First-principles data

- Sr2Sn2Bi (P4/mbm): r2SCAN+rVV10 resistivity times mean free path along worst axis 40.7 ×10⁻¹⁶ Ω m²
- amorphous Nb2O5, point defect Zr_Nb, mean over sites: HSE06 hybrid DFT (remark: this method failed its lab check; a learned potential made the glass; the carrier often lies away from the defect) transition level above valence band (-1/-2) 3.93 eV, transition level below conduction band (-1/-2) 0.38 eV
- triclinic C16H12N2O2 (P-1, No. 2): r2SCAN+rVV10 rms displacement at 298 K (O, a) 0.166 Å, rms displacement at 298 K (O, b) 0.174 Å, rms displacement at 298 K (O, c) 0.174 Å, rms displacement at 298 K (N, a) 0.154 Å, rms displacement at 298 K (N, b) 0.145 Å, rms displacement at 298 K (N, c) 0.140 Å
- α-SrCN2 (Pnma), holes: r2SCAN + SOC highest power factor over relaxation time (with a coefficient of at least 100 microvolt per K, 300 K) 13 ×10¹⁰ W/(m K² s)
- rhombohedral ordered BaTe0.2S0.8 (R-3m, No. 166): derived from the RPA on formation and cohesion (on r2SCAN's orbitals) heat of formation per weight by the RPA 2.404 kJ/g
- SrCuIn3 (I4mm): DFT (PBEsol) computed band gap 0.00 eV
- tetragonal Cl4Cs2Fe (I4/mmm, No. 139): r2SCAN+U+rVV10 computed band gap 3.27 eV
- rhombohedral BaTiO3 (R3m): r2SCAN meta-GGA (remark: signs depend on the cell's orientation) electrons' part of the Pockels coefficient (r33) -3.46 pm/V, electrons' part of the Pockels coefficient (r51) -1.17 pm/V, electrons' part of the Pockels coefficient (r13) -1.07 pm/V, electrons' part of the Pockels coefficient (r22) -0.16 pm/V
- GdYbCd2 (Fm-3m): r2SCAN meta-GGA states at the Fermi level 0.80 per eV per atom
- orthorhombic Ag2Au5Pt (Pbam, No. 55): r2SCAN meta-GGA interband ε2 (0.5 eV) 56, interband ε2 (0.75 eV) 48, interband ε2 (1 eV) 19, interband ε2 (1.25 eV) 12, interband ε2 (1.5 eV) 13, interband ε2 (2 eV) 11
- monoclinic BGaH5NO9P2 (P21/c, No. 14): r2SCAN meta-GGA bulk modulus 53 GPa
- γ''-NbNi3 (I4/mmm, No. 139), -1% uniaxial strain along [001]: r2SCAN meta-GGA volume 12.0 Å³ per atom; vs measured: unstrained NbNi3 (I4/mmm): volume = 12.14 Å³/atom (diffraction)
- In8As7P (F-43m), As on In's site, site 16e at 0.13 0.13 0.13, in the growth that favours it most: r2SCAN+rVV10 with HSE06 band edges (remark: further charges may be stable) formation energy with Fermi level in mid gap 1.02 eV
- rhombohedral FeNbNi2O6 (R3, No. 146): r2SCAN+U shifted to the HSE06 gap refractive index at long wavelengths 2.27, electronic permittivity 5.14, refractive index at 589 nm 2.36, birefringence at long wavelengths 0.074, birefringence at 589 nm 0.082, Abbe number 17
- tetragonal Al4As2PSb (I-42m, No. 121): DD-RSH-CAM computed band gap 1.81 eV
- Sr4SbTe2Cl (I4/mmm): DFT (PBEsol) hole mass (harmonic mean over directions) 0.409 m_e, shear modulus (Hill average) 19.88 GPa, Young's modulus (Hill average) 49.51 GPa, elastic constant C11 84.66 GPa, elastic constant C12 10.13 GPa
- tetragonal ClCsI2Mn (P4/mmm, No. 123): r2SCAN+U+rVV10 distance to the next valence band of its spin 0.18 eV
- V8Co (I4/mmm): r2SCAN meta-GGA site moments (Co) -1.08 μB
- monoclinic F3FeH9N3 (P21/c, No. 14): r2SCAN+U+rVV10 electron density of states mass 28 m_e, effective density of conduction states at 300 K 3.6e+21 per cm³, distance to the next conduction band of its spin 0.00 eV, hole mass 5.4 m_e, hole density of states mass 6.6 m_e, effective density of valence states at 300 K 4.2e+20 per cm³
- monoclinic C3Cr2Dy2 (C2/m, No. 12): r2SCAN meta-GGA states at the Fermi level 0.41 per eV per atom
- triclinic Cd3Na2O14P4 (P-1, No. 2), electron transport: HSE06 + SOC Seebeck coefficient at 600 K (doping 1e+18 per cm³) -486 μV/K, Seebeck coefficient at 600 K (doping 1e+19 per cm³) -291 μV/K, Seebeck coefficient at 600 K (doping 1e+20 per cm³) -119 μV/K
- cubic Co7Sn (Fm-3m, No. 225): PET-OMat-S (machine-learned potential) formation energy 0.13 eV per atom
- monoclinic Ba3GeIn (C2/m, No. 12): r2SCAN meta-GGA volume 40.2 Å³ per atom
- NaCr2Cl6 (C2/m): r2SCAN+U magnetic moment 0.78 μB per atom